Calculated properties

Compound  Space group  System  experimental value  Method  Remark  Result
TiWIrCu  Pm, monoclinic  -  -  HSE06  -  density of states within about 0.2 eV of the Fermi level 0.417 states/eV per atom
Cs₂NbBr₄F₂  C2/m, monoclinic  -  -  r2SCAN+rVV10  -  electrons per atom (filled shells, F 2p) 5.5; band centre from the valence band top (filled shells, F 2p) -5.92 eV
1T-TiSeS  P3m1  -  -  r2SCAN+rVV10  -  field gradient Vzz (S) -0.17 ×10²¹ V/m²; field gradient's asymmetry (S) 0.00; quadrupole coupling size (S) 0.278 MHz; highest NQR line (S) 0.139 MHz
PtSe2 on PdSe2  -  -  -  HSE06 with r2SCAN's spin-orbit shift  -  computed lower sheet's gap 2.25 eV; computed upper sheet's gap 1.74 eV
NaTlAg₂Te₂  P-3m1, trigonal  -  -  r2SCAN+rVV10  -  mean Bader charge (Na) 0.85 e; mean Bader charge (Tl) 0.45 e; mean Bader charge (Ag) 0.04 e; mean Bader charge (Te) -0.69 e
BiAsO4  I41/a  -  refractive index = 2.2 (tetrarooseveltite, scheelite type, at 589 nm, mean index)  r2SCAN  -  electronic permittivity 4.97; ionic permittivity 28.3; refractive index 2.23; birefringence 0.037; reflectance below the gap 0.145; electronic polarisability 10.3 Å³ per formula unit
AlBNP  Pmc2₁, orthorhombic  -  -  PBEsol  -  computed band gap 0.65 eV
CH7N7O4  Pc  -2% biaxial strain in the (001) plane  unstrained CH7N7O4 (Pc): volume = 9.59 Å³/atom (293 K, diffraction)  HSE06+D3(BJ)  doubtful: the cell isn't fully relaxed  volume 9.2 Å³ per atom
chalcopyrite cadmium germanium phosphide  -  conduction electrons  -  PBEsol on HSE06 bands  -  drift mobility at 300 K (a) 3200 cm²/(V s); drift mobility at 300 K (c) 3800 cm²/(V s)
Ti₂TaRh  P4/mmm, tetragonal  -  -  r2SCAN  -  field gradient Vzz (Ti) 0.22 ×10²¹ V/m²; field gradient's asymmetry (Ti) 0.00; quadrupole coupling size (Ti) 1.30 MHz; highest NQR line (Ti) 0.280 MHz; field gradient Vzz (Ta) 24.2 ×10²¹ V/m²; field gradient's asymmetry (Ta) 0.00
ZrMoWO₈  Cm, monoclinic  under uniaxial strain of -0.75% in the [010] direction  -  PBEsol  -  volume 16.7 Å³ per atom
ScRhZn₄  F-43m, cubic  under uniaxial strain of +1.2% in the [001] direction  -  BLYP  -  computed band gap 0.27 eV
CoNi5  Cmmm  -  -  HSE06  -  volume 11.1 Å³ per atom
ZrPdPtTl  F-43m, cubic  -  -  SevenNet-0 (machine-learned potential)  -  formation energy -0.55 eV per atom
Cd₄SSe₂Te  P-4m2, tetragonal  pressurized to 4 GPa  -  r2SCAN  -  lowest optical phonon at the zone centre (negative if imaginary) 21.54 cm⁻¹
Y₂RhIr  P4/mmm, tetragonal  -  -  r2SCAN  -  wavelength (dip in reflectance) 480 nm; reflectance (dip in reflectance) 31 %
Mg₂Ag₈Al  Immm, orthorhombic  -  -  r2SCAN  -  resistivity times mean free path along worst axis 19.6 ×10⁻¹⁶ Ω m²
ordered Si₀.₁₂₅Ge₀.₈₇₅  P-4m2, tetragonal  pressurized to 8 GPa  -  GFN1-xTB (tight binding)  -  lowest optical phonon at the zone centre (negative if imaginary) -35.94 cm⁻¹
Al₂SiS  I-42d, tetragonal  -  -  r2SCAN  -  gap slope with pressure -29.3 meV/GPa; computed gap slope with log volume 2.10 eV; computed least direct gap slope with log volume 0.93 eV; hydrostatic bulk modulus 71.6 GPa
Hf₃Zr₃TiN₇  I4mm, tetragonal  P_N center (site 5 of 7), x_P = 7.14%  -  HSE06  -  density of states within about 0.4 eV of the Fermi level 0.299 states/eV per atom
CsPt₂Se₃  R-3m, rhombohedral  -  -  r2SCAN with spin–orbit coupling  The undoped crystal's own electrons and holes change the coefficient by 10 μV/K or more up to 10¹⁹ per cm³ at 900 K, and the second set's often at heavier doping and lower temperature too. Those values, of which some even have their sign reversed, hang on the gap, and on giving electrons and holes the same relaxation time. r2SCAN usually makes a gap too narrow. HSE06 gives these bands a gap of 1.59 eV  undoped Seebeck coefficient (a, 600 K) -663 μV/K; undoped Seebeck coefficient (a, 900 K) -484 μV/K; undoped Seebeck coefficient (c, 600 K) -642 μV/K; undoped Seebeck coefficient (c, 900 K) -499 μV/K
SrRh₂B₂N  I4/mmm, tetragonal  -  -  r2SCAN  -  elastic constant (C11) 238 GPa; elastic constant (C12) 182 GPa; elastic constant (C13) 125 GPa; elastic constant (C33) 339 GPa; elastic constant (C44) 77.2 GPa; elastic constant (C66) 141 GPa
ilmenite-type CaSnO₃ (0001)/cubic Si (110), lattice match 3  -  -  -  r2SCAN+rVV10  -  work of separation 0.305 J/m²; shortest distance across 3.01 Å; interface dipole -1.17 eV
W2MoTe4Se2  P3m1  holes  -  r2SCAN with spin–orbit coupling  The undoped crystal's own electrons and holes change the coefficient by 10 μV/K or more up to 10¹⁸ per cm³ at 300 K, up to 10¹⁹ at 600 K and up to 10²⁰ at 900 K, and the second set's often at heavier doping and lower temperature too. Those values, of which some even have their sign reversed, hang on the gap, and on giving electrons and holes the same relaxation time. r2SCAN usually makes a gap too narrow. HSE06 gives these bands a gap of 0.38 eV  Seebeck coefficient at 300 K (doping 1e+18 per cm³) 300 μV/K; Seebeck coefficient at 300 K (doping 1e+19 per cm³) 226 μV/K; Seebeck coefficient at 300 K (doping 1e+20 per cm³) 54 μV/K; Seebeck coefficient at 300 K (doping 1e+21 per cm³) 29 μV/K